{"formula": "LiCoC4O4", "sg": "P-43m", "xc": "HSE06", "theoretical VBM–CBM gap [eV]": 5.39}
{"formula": "Zr3Sn", "sg": "P63/mmc, #194", "xc": "HSEsol", "cell volume per atom [Å³/atom]": 21.6, "observed": "Zr3Sn (Pm-3n): volume 22.31 Å³/atom (diffraction)"}
{"formula": "Y4AsN2Se", "sg": "P2/m, #10", "xc": "PET-MAD-S 1.6 (machine-learned potential)", "remark": "without LO-TO splitting", "top zone-centre optical mode [1/cm]": 405}
{"formula": "VNi7Sb2As2", "sg": "I4/mmm, #139", "xc": "r2SCAN", "Curie-Weiss temperature θCW [K]": 129}
{"formula": "TiCoSi", "sg": "Pnma", "case": "+2% uniaxial strain along [100], other dimensions held", "xc": "LDA (VWN)", "near-Fermi-level density of states (DOS, window half-width ≈ 0.4 eV) [states/eV per atom]": 0.772}
{"formula": "2H-MoSe2", "sg": "P63/mmc, #194", "case": "Se antisite on the Mo site (Se_Mo)", "xc": "r2SCAN+rVV10 with HSE06 band edges", "remark": "further charges may be stable; The perfect crystal gains by a distortion that a defect or a carrier set off in another calculation, so it is probably unstable at 0 K, and these numbers are for the undistorted form", "number of singly occupied orbitals in the 0 charge state": 0.00, "number of singly occupied orbitals in the -1 charge state": 1, "number of singly occupied orbitals in the -2 charge state": 0.00}
{"formula": "Ni5(SeO3)4Br2", "sg": "P-1", "xc": "r2SCAN+U", "maximum spin moment within an atomic sphere [μ_B]": 1.69}
{"formula": "Ru2MnSn", "sg": "Fm-3m, #225", "case": "(110) surface plane", "xc": "RPBE", "DFT-RPBE adsorption energy E_ads of N [eV]": -0.69, "DFT-RPBE adsorption energy E_ads of O [eV]": -0.23, "nitrogen adsorption energy minus oxygen adsorption energy calculated with the RPBE functional [eV]": -0.47}
{"formula": "C16H8Cl2Cu2N4O2", "sg": "P-1, #2", "case": "holes", "xc": "HSE06 + SOC", "remark": "The holes are so heavy that they may hop rather than move in bands, which the calculation assumes", "maximum PF/τ at room temperature [×10¹⁰ W/(m K² s)]": 6.0, "maximum PF/τ at 600 K [×10¹⁰ W/(m K² s)]": 12, "maximum PF/τ at 900 K [×10¹⁰ W/(m K² s)]": 15}
{"formula": "MgRuGa", "sg": "Pmmm, #47", "xc": "r2SCAN", "bulk resistivity times mean free path along the axis where the product is largest [×10⁻¹⁶ Ω m²]": 23.2}
{"formula": "RhCu6Au", "sg": "P4/mmm, #123", "xc": "r2SCAN", "mean Bader effective charge QB of Rh [e]": -0.39, "mean Bader effective charge QB of Cu [e]": 0.16, "mean Bader effective charge QB of Au [e]": -0.57}
{"formula": "KInSe2", "sg": "P-3m1, #164", "case": "keeping the KScSe2 lattice", "xc": "r2SCAN", "wavenumber of the lowest-lying optical phonon at the Brillouin zone centre (negative if imaginary) [1/cm]": 93.37, "mean electronic dielectric constant ε∞": 5.945, "n_avg (long-wavelength limit, mean over directions)": 2.438}
{"formula": "Ag4Au3Zn", "sg": "P4/mmm, #123", "xc": "r2SCAN", "cell volume per atom [Å³/atom]": 16.9}
{"formula": "CrRhZnGa", "sg": "F-43m", "xc": "r2SCAN", "minimum Cr–Zn interatomic distance [Å]": 2.61, "minimum Rh–Ga interatomic distance [Å]": 2.61, "minimum Rh–Zn interatomic distance [Å]": 2.61}
{"formula": "Ga2CrS4", "sg": "P-1, #2", "xc": "r2SCAN+rVV10", "average on-site force constant of Ga [N/m]": 171, "average on-site force constant of Cr [N/m]": 122, "average on-site force constant of S [N/m]": 141}
{"formula": "La5ZnSe4", "sg": "I4/mmm, #139", "xc": "r2SCAN+rVV10", "minimum La–Se interatomic distance [Å]": 3.02, "minimum La–Zn interatomic distance [Å]": 3.04}
{"formula": "Bi2Se2S", "sg": "R3m, #160", "xc": "r2SCAN + SOC", "remark": "The undoped crystal's own electrons and holes change the coefficient by 10 μV/K or more up to 10¹⁸ per cm³ at 300 K, up to 10¹⁹ at 600 K and up to 10²⁰ at 900 K, and the second set's often at heavier doping and lower temperature too. Those values, of which some even have their sign reversed, hang on the gap, and on giving electrons and holes the same relaxation time. r2SCAN usually makes a gap too narrow. HSE06 gives these bands a gap of 0.38 eV", "intrinsic a-axis thermopower at room temperature [uV/K]": -201, "intrinsic a-axis thermopower at 600 K [uV/K]": -132, "intrinsic a-axis thermopower at 900 K [uV/K]": -99, "intrinsic c-axis thermopower at 600 K [uV/K]": 144, "intrinsic c-axis thermopower at 900 K [uV/K]": 261}
{"formula": "Be8BC3", "sg": "Pm-3m, #221", "xc": "r2SCAN", "electron-phonon resistivity at 300 K [uOhm cm]": 9.6}
{"formula": "Pd2OF2", "sg": "I41/amd, #141", "xc": "r2SCAN", "bulk modulus B0 [GPa]": 53}
{"formula": "KCa2Ta3O10", "sg": "P21/m", "xc": "r2SCAN", "magnetic moment per atom [μB per atom]": 0.00}
{"formula": "BaV4O9", "sg": "P2/c", "xc": "r2SCAN+U and PBEsol+U", "total (electronic + ionic) dielectric constant": 18.0}
{"formula": "BiMn2O6", "sg": "P-31m, #162", "case": "(0001) surface plane", "xc": "r2SCAN", "work function [eV]": 5.08}
{"formula": "RbPbPS4", "sg": "P212121, #19", "xc": "r2SCAN+rVV10", "ratio of bulk modulus to shear modulus": 3.14, "longitudinal acoustic velocity [km s⁻¹]": 2.66, "shear wave velocity [km s⁻¹]": 1.26, "average sound velocity [km s⁻¹]": 1.42, "ΘD [K]": 141, "theoretical minimum κL [W/mK]": 0.32}
{"formula": "Mo3(PO4)4", "sg": "P21/c, #14", "xc": "r2SCAN+U", "average QTAIM atomic volume of Mo [Å^3]": 11.3, "average QTAIM atomic volume of P [Å^3]": 2.8, "average QTAIM atomic volume of O [Å^3]": 15.7}